Calculated properties

Within DFT-HSE06, rhombohedral ordered Mg0.25Cd0.5Zn0.25Te in R3m, rhombohedral (-2.25% biaxial strain in the (0001) plane, other dimensions held) is found to have a calculated minimum direct energy gap of 1.837 eV.
Within DD-r2SCANH, CsRbCa2As2 in P4mm is found to have a calculated minimum direct energy gap of 2.758 eV.
LaAg2InO2Se2 in P4mm (on the lattice of LaAg2BiO2Se2) was studied in PBE0, where its calculated minimum direct energy gap equals 0.611 eV.
trigonal Ge3S2Se4 in P3m1, trigonal was studied in HSE06+D3(BJ), where its calculated minimum direct energy gap equals 0.987 eV.
tetragonal cadmium sulfide CdS in P4_2/mnm, tetragonal was studied in MVS, where its calculated minimum direct energy gap equals 2.337 eV. In the lab, CdS (P63mc) shows a band gap of 2.4 eV (295 K).
Within DFT-HSE06, rhombohedral Na2H6GeO6 in R-3, rhombohedral is found to have a calculated minimum direct energy gap of 6.230 eV.
a (11-20)-oriented rhombohedral strontium nickel hydride SrNiH6 surface in R-3m, rhombohedral (11.6 Å film) was studied in HSEsol+SOC, where its calculated minimum direct energy gap equals 2.810 eV.
Within DFT-HSE06, tetragonal calcium tungsten oxide CaWO4 in I4_1/a, tetragonal (+6.75% shear strain between [110] and [001]) is found to have a calculated minimum direct energy gap of 5.572 eV and a median optical transition energy of 10.05 eV.
Within PBEsol+SOC, trigonal sodium lead iridium hydride NaPbIrH6 in P3m1, trigonal is found to have a calculated minimum direct energy gap of 2.164 eV.
orthorhombic Ge2N2O in Cmc2_1, orthorhombic was studied in LDA+U, where its calculated minimum direct energy gap equals 2.953 eV.
Within DFT (LDA), monoclinic PbN3Cl in P2_1/m, monoclinic (+1.6% uniaxial strain along [001]) is found to have a calculated minimum direct energy gap of 2.789 eV.
triclinic H3BOF4 in P-1, triclinic (at 3 GPa) was studied in HSE06+D3(BJ), where its calculated minimum direct energy gap equals 10.69 eV.
Within revTPSS, In3YSb2Te6 in Cm is found to have a calculated minimum direct energy gap of 0.785 eV.
tetragonal Cu3AsS4 in I-42m, tetragonal (+3% uniaxial strain along [100]) was studied in HSE03 (remark: doubtful), where its calculated minimum direct energy gap equals 0.972 eV. Experiment gives unstrained Cu3AsS4 (I-42m) a band gap of 1.2 eV.
tetragonal Y2O2Te in I4/mmm, tetragonal (-0.8% biaxial strain in the (110) plane) was studied in DFT-r2SCAN, where its calculated minimum direct energy gap equals 2.741 eV.
a (001)-oriented orthorhombic thallium tantalum selenide TlTaSe3 surface in Pnma, orthorhombic (22.1 Å film) was studied in DFT-HSE06, where its calculated minimum direct energy gap equals 0.985 eV.
Within GW (G0W0 from r2SCAN), monoclinic GeSe2 in P2_1/c, monoclinic (on the lattice of SiSe2) is found to have a calculated minimum direct energy gap of 2.994 eV.
tetragonal cesium zinc phosphide CsZn4P3 in P4/mmm, tetragonal (+2.4% uniaxial strain along [001]) was studied in HSEsol, where its calculated minimum direct energy gap equals 0.922 eV.
Within DD-PBE0, trigonal lutetium indium gallium nitride LuInGa2N4 in P3m1, trigonal (on the lattice of ScInGa2N4) is found to have a calculated minimum direct energy gap of 2.151 eV.
Within GLLB-SC, orthorhombic ordered Cd0.5Hg0.5S in Pmc2_1, orthorhombic is found to have a calculated minimum direct energy gap of 1.149 eV.
Within sX-LDA, rhombohedral H6SeSBr2 in R3m, rhombohedral (-0.5% biaxial strain in the (0001) plane) is found to have a calculated minimum direct energy gap of 5.134 eV.
monoclinic LiNa2SbSeS3 in Cm, monoclinic was studied in DD-PBE0, where its calculated minimum direct energy gap equals 3.261 eV.
wurtzite GaP (at 1 GPa) was studied in RS-DDH, where its calculated minimum direct energy gap equals 2.122 eV. In experiments on GaP (P63mc), the band gap is 2.19 eV (nanostructure, film, 10 K, photoluminescence excitation).
tetragonal ordered In0.8Ga0.2P in I-4, tetragonal was studied in HISS, where its calculated minimum direct energy gap equals 2.115 eV and its harmonic mean of the directional hole effective masses equals 0.212 mₑ. When In0.8Ga0.2P (alloy, F-43m) is measured, the band gap is 1.54 eV (single crystal, 300 K, direct, absorption).